r2SCAN run on Ge, doped with 10^17.9 cm⁻³ Ga, grown at 900 °C finished: log₁₀ of the free-hole density n_h in cm⁻³ = 18.27, thermal ionisation energy of the acceptor = 0.00847 eV, log₁₀ solid solubility (cm⁻³) = 20.94, supersaturation expressed as a chemical potential difference = -1.30 eV
DFT-PBE run on NaSiBO4 (I-4) finished: mass density = 2.70 g/cm³, signed distance to the hull of all other phases (positive above) = -4 meV per atom, cohesive energy per atom = 5.98 eV/atom
PET-OMAD-S (machine-learned potential) run on c-boron phosphide, at 20 gigapascals finished: compression modulus = 238 GPa; vs expt.: BP (F-43m) at ambient pressure: bulk modulus = 172 GPa
DFT-PBE run on orthorhombic Mg1 Sr1 Zn1 (Pnma, orthorhombic) finished: mass density = 3.49 g/cm³, signed distance to the hull of all other phases (positive above) = 2 meV per atom, cohesive energy per atom = 1.58 eV/atom, DOS at E_F = 0.65 per eV per atom
DFT (r2SCAN) run on monoclinic Au2 Cs1 Se4 Ta1 (P2, monoclinic) finished: E_f = -0.74 eV/atom
anisotropic Eliashberg theory in PBEsol run on tetragonal Cu1 P1 Zr4 (P4/mcc, tetragonal) finished: superconducting critical temperature T_c (anisotropic Migdal–Eliashberg) = 1.7 K
DFT-PBEsol run on rosiaite (lead metaantimonate), (0001) plane strained biaxially by -1% finished: effective mass of electrons = 0.39 m0
DFT (r2SCAN) run on trigonal Rh2 Sc1 Sn2 (P-3m1, trigonal) finished: mass density = 8.46 g/cm³, cohesive energy per atom = 5.04 eV/atom, DOS at E_F = 0.297 per eV per atom
DFT-PBEsol run on ScInN2 (P-4m2), -2% biaxial strain in the (001) plane finished: polycrystalline shear modulus in the Voigt-Reuss-Hill approximation = 40.45 GPa, Hill-averaged Young's modulus = 111.3 GPa, C11 = 244.3 GPa, C12 = 75.48 GPa, C13 = 128.0 GPa
PBE+D3(BJ) run on MgO (Fm-3m), +2.25% shear strain between [001] and [110] finished: calculated E_g^dir = 4.331 eV; vs expt.: unstrained MgO (magnesia, Fm-3m): band gap = 7.8 eV
DFT-PBEsol run on tetragonal Be1 S2 Zn1 (P-4m2, tetragonal) finished: isotropic aggregate V_S = 3.669 km/s, Debye temperature Θ_D from the average sound velocity = 476.7 K
DFT-PBEsol run on tetragonal Al4 Cu1 Ir1 (I422, tetragonal) finished: E_f = -0.43 eV/atom